DFT-r2SCAN predicts that the triclinic TiMgO3(100) surface (P-1) (15.1 Å slab) has a surface energy of 0.90 J/m².
r2SCAN+rVV10 predicts that orthorhombic CaAgK2Br5 (Cmc2_1) has a volume per atom of 30.5 Å³ per atom.
r2SCAN+U and PBEsol+U predicts that cubic V4SnS8 (F-43m) has a C11 of 88.7 GPa, a C12 of 43.5 GPa, a C13 of 35.6 GPa, a C22 of 89.5 GPa, a C23 of 38.5 GPa and a C33 of 93.9 GPa.
DFT-r2SCAN predicts that tetragonal Au12TiMg3 (P4/mmm) has a per-atom electron population of the occupied Ti(3d) states of 2.8, a DOS-weighted average of E − EF over occupied Ti 3d states of -2.03 eV, a per-atom electron population of the occupied Au(5d) states of 9.8 and a DOS-weighted average of E − EF over occupied Au 5d states of -4.85 eV.
DFT-r2SCAN predicts that Tl2(PF6)Cl (R-3m) has a per-atom electron population of the occupied Cl(3p) states of 5.5, a DOS-weighted average of E − E_VBM over occupied Cl 3p states of -0.80 eV, a per-atom electron population of the occupied F(2p) states of 5.5 and a DOS-weighted average of E − E_VBM over occupied F 2p states of -4.75 eV.
G0W0 from r2SCAN predicts that K5Na3Nb5W3O24 (P1) has a G0W0/r2SCAN relative band narrowing at EF of 2 %, an occupied bandwidth from G₀W₀ on top of r²SCAN of 1.04 eV and a quasiparticle residue ZF at the Fermi surface in G₀W₀ starting from r2SCAN of 0.645.
r2SCAN+rVV10 predicts that hexagonal C(0001) grown on ScAs(100) has a work of separation of 0.352 J/m², a shortest nearest-neighbour distance across the interface of 3.61 Å and a work function difference (C minus ScAs) of -0.242 eV.
DFT-PBEsol predicts that hexagonal RuTiSc (P-62m) has an average DOS within approximately ±0.2 eV of the Fermi level of 1.163 states/eV per atom, a shear modulus (VRH average) of 31.21 GPa, a polycrystalline Young's modulus (Hill) of 86.87 GPa, an elastic constant C11 of 171.3 GPa, an elastic constant C12 of 124.6 GPa and an elastic constant C13 of 113.0 GPa.
DFT-r2SCAN predicts that orthorhombic Cu5Mg (Cmmm) has a resistivity–mean free path product along the worst axis of 8.13 ×10⁻¹⁶ Ω m².
r2SCAN with HSE06 band edges gives potassium at the barium position in rhombohedral Ba3AlB3O9 (R-3) (remark: further charges may be stable) a N_unpaired (q = 0) of 1 and a N_unpaired (q = -1) of 0.00.
DFT-r2SCAN gives cubic Ba2PtCmO6 (Fm-3m) an on-site magnetic moment m_Pt of -0.15 μB, a local magnetic moment on Cm of 5.92 μB and an on-site magnetic moment m_O of -0.05 μB.
DFT-r2SCAN predicts that BaCu2Al3 (P6/mmm) has an absolute value of eQV_zz/h at the copper nucleus of 7.11 MHz, a frequency of the uppermost Cu NQR line of 3.55 MHz, a zz component of the Al electric-field-gradient tensor in its principal axis system of -0.92 ×10²¹ V/m², an asymmetry parameter η of the Al EFG tensor of 0.48, an absolute value of eQV_zz/h at the aluminum nucleus of 3.26 MHz and a frequency of the uppermost Al NQR line of 0.937 MHz.
DFT-r2SCAN gives Rh3Bi2S2 (R-3m) an absolute local spin moment on Rh including SOC of 0.18 μB.
r2SCAN+rVV10 gives monoclinic NaIBr4 (C2/c) a ⟨q_Bader⟩(Na) of 0.87 e, a ⟨q_Bader⟩(I) of 0.82 e and a ⟨q_Bader⟩(Br) of -0.42 e.
DFT-r2SCAN predicts that La(CO3)(OH) (P212121) has a volume per atom of 11.5 Å³ per atom.
r2SCAN+U predicts that Ba4Fe3MoO12 (P4/mmm) has a per-atom electron population of the occupied Ba(5p) states of 5.9, a DOS-weighted average of E − E_VBM over occupied Ba 5p states of -10.47 eV, a per-atom electron population of the occupied Fe(3d) states of 5.7, a DOS-weighted average of E − E_VBM over occupied Fe 3d states of -5.86 eV, a per-atom electron population of the occupied Mo(4d) states of 3.4 and a DOS-weighted average of E − E_VBM over occupied Mo 4d states of -4.75 eV.
SevenNet-0 (machine-learned potential) gives ScZn3AlO6 (R3m) a lowest zone-centre optic mode frequency (negative when imaginary) of 61.99 1/cm.
r2SCAN+U gives triclinic CoRbF4 (P-1) a convex hull distance ΔE_hull of 42 meV atom⁻¹ and a theoretical density of 3.81 g/cm^3.
DFT-PBEsol predicts that CrCuTe4 (P2/m) (-1.5% biaxial strain in the (100) plane) has a lowest zone-centre optic mode frequency (negative when imaginary) of 53.82 1/cm.
DFT-HSE06 predicts that Sr3Cu2Fe2O5Se2 (I4/mmm) has a highest spin magnetic moment among all atomic sites of 4.201 μB. When it is measured, the ordered moment is 3.6 μB (for Fe, 2 K, neutron powder diffraction).
DFT-HSE06 predicts that LiCdAlS3 (Cm) has a formation energy from the elements of -1.19 eV per atom.
r2SCAN+rVV10 predicts that tetragonal Be2ZnS3 (P4_2/mnm) has a calculated band gap of 3.89 eV.
r2SCAN+rVV10 with HSE06 band edges predicts that Ba2NF(01-12) covered by Hf2Te(001) (remark: this method failed a lab check: a barrier's change between two metals on one substrate) has an electron Schottky barrier of 1.41 eV and a hole Schottky barrier of 0.42 eV.
DFT-r2SCAN gives AgIn(BF4)2 (P-3) a wavenumber of the most intense infrared band of 1037 1/cm, a highest infrared intensity among the vibrational modes of 2900 km/mol, a combined IR intensity of all vibrational modes of 4570 km/mol and a highest LO frequency of the IR-active modes of 1123 1/cm.
DFT-r2SCAN gives ZrGe2O6 (P-31m) a Fröhlich coupling constant α for holes of 4.23, a hole-polaron binding energy Eb of 376 meV and a mean LO phonon frequency ωLO of 84 meV.
DFT-r2SCAN gives orthorhombic Ag2K3F7 (Ccce) a mean Bader basin volume V_Bader of K of 20.3 Å^3, a mean Bader basin volume V_Bader of Ag of 14.0 Å^3 and a mean Bader basin volume V_Bader of F of 15.8 Å^3.
DFT-r2SCAN gives the MAX-phase GaTi2C(10-11) surface (top layer a half-occupied layer of C, then Ga) a workfunction of 4.24 eV.
DFT-r2SCAN gives monoclinic V2CoAg2S6 (C2/m) a magnetic transition temperature (MFA) of 520 K and a Weiss temperature of 516 K.
DFT-HSE06 gives arsenic at the sulfur position (next to 2 Cd and 2 Zn) in orthorhombic Zn3CdS2Se2 (Amm2) (doped with 12.5% arsenic) a calculated energy separation between the highest filled and lowest empty states of 0.000 eV.
DFT-HSE06 predicts that monoclinic Na2AsS3 (C2/m) has a calculated smallest direct band-gap energy Eg,dir of 3.26 eV and a calculated fundamental gap including spin–orbit effects of 3.07 eV.
DFT-r2SCAN predicts that tetragonal Ga3AuPd4La2 (P-4m2) has a real part ε1 of the complex permittivity for 633 nm light of -5.1 and an imaginary part of the dielectric function at 633 nm of 11.
HSE06+SOC gives electrons in Ba2SrTe3 (P-3m1) a Seebeck coefficient (1e+18 cm⁻³ doping, 300 K) of -483 μV/K, a Seebeck coefficient (1e+19 cm⁻³ doping, 300 K) of -288 μV/K, a Seebeck coefficient (1e+20 cm⁻³ doping, 300 K) of -115 μV/K and a Seebeck coefficient (1e+21 cm⁻³ doping, 300 K) of -28 μV/K.